Calculated properties

| formula | symmetry | case | theory | remark | result | experiment |
|---|---|---|---|---|---|---|
| BaCuN | P42/mmc | - | r2SCAN | - | E_above_hull 99 meV/atom; cohesive energy 3.96 eV/atom; density of states at the Fermi level 0.15 per eV per atom; bare linear specific-heat coefficient γb 1.05 mJ/(mol K²); density 6.10 g/cm³ | - |
| Sr2Ir3AgSn4 | P-4m2 | - | r2SCAN | - | E_above_hull 45 meV/atom; cohesive energy 4.55 eV/atom; density of states at the Fermi level 0.59 per eV per atom; bare linear specific-heat coefficient γb 13.8 mJ/(mol K²); density 9.64 g/cm³; formation energy E_f calculated with spin–orbit coupling (SOC) -0.449 eV/atom | - |
| NbRuTa2 | P4/mmm, #123 | - | r2SCAN | - | E_above_hull 16 meV/atom; cohesive energy 7.46 eV/atom; density of states at the Fermi level 0.40 per eV per atom; bare linear specific-heat coefficient γb 3.80 mJ/(mol K²); density 13.73 g/cm³; formation energy E_f calculated with spin–orbit coupling (SOC) -0.305 eV/atom | - |
| Ba2PdGe6 | P-3m1 | - | r2SCAN | - | E_above_hull 69 meV/atom; cohesive energy 3.96 eV/atom; density of states at the Fermi level 0.26 per eV per atom; bare linear specific-heat coefficient γb 5.49 mJ/(mol K²); density 6.20 g/cm³ | - |
| CaCu6Al6 | Immm | - | r2SCAN | - | E_above_hull 12 meV/atom; cohesive energy 3.93 eV/atom; density of states at the Fermi level 0.28 per eV per atom; bare linear specific-heat coefficient γb 8.5 mJ/(mol K²); density 5.19 g/cm³ | - |
| B2CLaNi2 | I4/mmm, #139 | - | PBEsol+DMFT | - | Sommerfeld coefficient γ 5.652 mJ/(mol K²) | - |
| Nb0.62Bi0.38O2.12 glass | - | - | r2SCAN+rVV10 | a learned potential made the glass | phonon entropy at 300 K 2.74 k_B per atom; zero-point energy per atom 64.2 meV/atom | - |
| Al8Fe4Zr | I4/mmm, #139 | - | r2SCAN | - | E_above_hull 0.0 meV/atom; cohesive energy 4.46 eV/atom; density of states at the Fermi level 0.42 per eV per atom; bare linear specific-heat coefficient γb 12.7 mJ/(mol K²); density 4.81 g/cm³ | - |
| Ga2Ir2Li2TaTi | P-4m2, #115 | - | r2SCAN | - | E_above_hull 0.0 meV/atom; cohesive energy 5.14 eV/atom; density of states at the Fermi level 0.81 per eV per atom; bare linear specific-heat coefficient γb 15.36 mJ/(mol K²); density 11.24 g/cm³; formation energy E_f calculated with spin–orbit coupling (SOC) -0.679 eV/atom | - |
| TaZnZr2 | Pmmm, #47 | - | r2SCAN | - | E_above_hull 81 meV/atom; cohesive energy 5.28 eV/atom; density of states at the Fermi level 0.85 per eV per atom; bare linear specific-heat coefficient γb 8.04 mJ/(mol K²); density 9.14 g/cm³; formation energy E_f calculated with spin–orbit coupling (SOC) -0.083 eV/atom | - |
| magnesite (MgCO3) | R-3c | at 15 GPa | PBEsol | - | frequency of the lowest Γ-point optical mode (negative values denote imaginary frequencies) 223.1 cm^-1; direction-averaged CLTE at 300 K 6.140 ppm/°C; mean Gruneisen parameter ⟨γ⟩ (300 K) 1.144; CP(T = 300 K) 71.45 J/(mol K); absolute entropy at 298.15 K 55.95 J/(mol K) | MgCO3 (R-3c) at ambient pressure: Grüneisen parameter 1.35 (single crystal, 298 K, thermodynamic, with Hill average bulk modulus), heat capacity 75.5 J/(mol K) (298.15 K, evaluated table of thermochemical data), standard entropy 65.69 J/(mol K) (298 K); MgCO3 (calcite, R-3c) at ambient pressure: linear thermal expansion coefficient 11 10⁻⁶/K |
| CoLa8Pd2 | C2/m, #12 | - | r2SCAN | - | E_above_hull 42 meV/atom; cohesive energy 4.34 eV/atom; density of states at the Fermi level 0.85 per eV per atom; bare linear specific-heat coefficient γb 22.0 mJ/(mol K²); density 6.53 g/cm³ | - |
| GeIrSc2 | P21/m, #11 | - | r2SCAN | - | E_above_hull 72 meV/atom; cohesive energy 5.71 eV/atom; density of states at the Fermi level 0.49 per eV per atom; bare linear specific-heat coefficient γb 4.68 mJ/(mol K²); density 8.00 g/cm³; formation energy E_f calculated with spin–orbit coupling (SOC) -0.942 eV/atom | - |
| Mo3Nb | P4/mmm, #123 | - | r2SCAN | - | E_above_hull 1 meV/atom; cohesive energy 5.92 eV/atom; density of states at the Fermi level 0.45 per eV per atom; bare linear specific-heat coefficient γb 4.20 mJ/(mol K²); density 9.79 g/cm³ | - |
| P4Sc3Zr | Cmmm, #65 | - | r2SCAN | - | E_above_hull 0.0 meV/atom; cohesive energy 5.59 eV/atom; density of states at the Fermi level 0.21 per eV per atom; bare linear specific-heat coefficient γb 4.00 mJ/(mol K²); density 3.89 g/cm³ | - |
| La2Rh4Sb3 | Cmce | - | r2SCAN | - | E_above_hull 44 meV/atom; cohesive energy 5.01 eV/atom; density of states at the Fermi level 0.62 per eV per atom; bare linear specific-heat coefficient γb 13.05 mJ/(mol K²); density 9.43 g/cm³; formation energy E_f calculated with spin–orbit coupling (SOC) -0.865 eV/atom | - |
| beta-O4SiSr2 | - | - | r2SCAN, harmonic | - | ratio of the frequencies just above and just below the lowest phonon gap in r2SCAN (1 for a gapless spectrum) 1.06; zero-point energy (ZPE) calculated with r2SCAN 69.6 meV/atom; DFT (r2SCAN) vibrational entropy at T = 298 K 152.6 J/(mol K) | standard entropy 153.1 J/(mol K) (298.15 K, evaluated compilation) |
| BSTa | P-3m1, #164 | - | r2SCAN+rVV10 | - | E_above_hull 17 meV/atom; cohesive energy 6.95 eV/atom; density of states at the Fermi level 0.16 per eV per atom; bare linear specific-heat coefficient γb 1.11 mJ/(mol K²); density 8.83 g/cm³; formation energy E_f calculated with spin–orbit coupling (SOC) -1.033 eV/atom | - |
| Al2CuSe4 | I-42m, #121 | (101) surface plane, 14.3 Å thin film | PBEsol+DMFT | - | Sommerfeld coefficient γ 13.538 mJ/(mol K²) | - |
| BCGdNi | P4/nmm, #129 | - | r2SCAN | - | E_above_hull 0.0 meV/atom; cohesive energy 6.16 eV/atom; density of states at the Fermi level 0.19 per eV per atom; bare linear specific-heat coefficient γb 1.76 mJ/(mol K²); density 8.05 g/cm³ | - |
| Mn3Ga | P63/mmc | at 2 GPa | PBEsol+DMFT | not the ground state | Sommerfeld coefficient γ 77.40 mJ/(mol K²) | Mn3Ga (tetragonal DO22, I4/mmm) at ambient pressure: Sommerfeld coefficient 19 mJ/(mol K²) (polycrystal, fit below 5 K, low-temperature specific heat) |
| Ag3Pd4 | I4/mmm, #139 | (001) surface plane, 14.0 Å thin film | PBEsol+DMFT | - | Sommerfeld coefficient γ 8.470 mJ/(mol K²) | - |
| AuBaGa2Mg | Imm2, #44 | - | r2SCAN | - | E_above_hull 30 meV/atom; cohesive energy 3.13 eV/atom; density of states at the Fermi level 0.45 per eV per atom; bare linear specific-heat coefficient γb 5.35 mJ/(mol K²); density 6.99 g/cm³; formation energy E_f calculated with spin–orbit coupling (SOC) -0.568 eV/atom | - |
| GaMnTi | P63/mmc, #194 | - | r2SCAN | - | E_above_hull 0.0 meV/atom; cohesive energy 4.01 eV/atom; density of states at the Fermi level 0.36 per eV per atom; bare linear specific-heat coefficient γb 2.55 mJ/(mol K²); density 6.35 g/cm³ | - |
| HfZrNi | Fddd | - | r2SCAN | - | E_above_hull 24 meV/atom; cohesive energy 5.88 eV/atom; density of states at the Fermi level 1.00 per eV per atom; bare linear specific-heat coefficient γb 7.08 mJ/(mol K²); density 10.11 g/cm³; formation energy E_f calculated with spin–orbit coupling (SOC) -0.315 eV/atom | - |
| CoCrIr6 | P-6m2, #187 | - | r2SCAN | - | E_above_hull 57 meV/atom; cohesive energy 6.45 eV/atom; density of states at the Fermi level 0.75 per eV per atom; bare linear specific-heat coefficient γb 14.16 mJ/(mol K²); density 19.22 g/cm³; formation energy E_f calculated with spin–orbit coupling (SOC) -0.082 eV/atom | - |
| ordered Sc0.75In0.25N | Pmmm, #47 | - | r2SCAN | - | frequency of the lowest Γ-point optical mode (negative values denote imaginary frequencies) 129.8 cm^-1; direction-averaged CLTE at 300 K 8.104 ppm/°C; mean Gruneisen parameter ⟨γ⟩ (300 K) 1.824; CP(T = 300 K) 39.34 J/(mol K); absolute entropy at 298.15 K 35.06 J/(mol K) | - |
| Si–N–H glass (50 at.% Si, 34 at.% N and 16 at.% H, density 2.310 g/cm³) | - | - | r2SCAN+rVV10 | a learned potential made the glass | phonon entropy at 300 K 1.47 k_B per atom; zero-point energy per atom 116 meV/atom | - |
| Ba2La2OSb2 | I4/mmm, #139 | - | r2SCAN+rVV10 | - | E_above_hull 18 meV/atom; cohesive energy 4.87 eV/atom; density of states at the Fermi level 0.68 per eV per atom; bare linear specific-heat coefficient γb 11.20 mJ/(mol K²); density 5.96 g/cm³; formation energy E_f calculated with spin–orbit coupling (SOC) -1.825 eV/atom | - |
| Al7Ga6 | C2/m, #12 | - | r2SCAN | - | E_above_hull 143 meV/atom; cohesive energy 3.10 eV/atom; density of states at the Fermi level 0.39 per eV per atom; bare linear specific-heat coefficient γb 11.8 mJ/(mol K²); density 4.42 g/cm³ | - |
| Mn | Cmcm | - | r2SCAN | - | E_above_hull 84 meV/atom; cohesive energy 3.14 eV/atom; density of states at the Fermi level 0.53 per eV per atom; bare linear specific-heat coefficient γb 1.25 mJ/(mol K²); density 6.10 g/cm³ | Mn (I-43m): cohesive energy 279 kJ/mol (enthalpy of atomisation); Mn (bcc): density 7.43 g/cm³ (293 K); Mn (cubic): Sommerfeld coefficient 14 mJ/(mol K²) |
| Ni2Si | Cmcm, #63 | - | r2SCAN | - | E_above_hull 91 meV/atom; cohesive energy 5.10 eV/atom; density of states at the Fermi level 0.55 per eV per atom; bare linear specific-heat coefficient γb 3.93 mJ/(mol K²); density 7.58 g/cm³ | Ni2Si (Pnma): density 7.405 g/cm³ (X-ray) |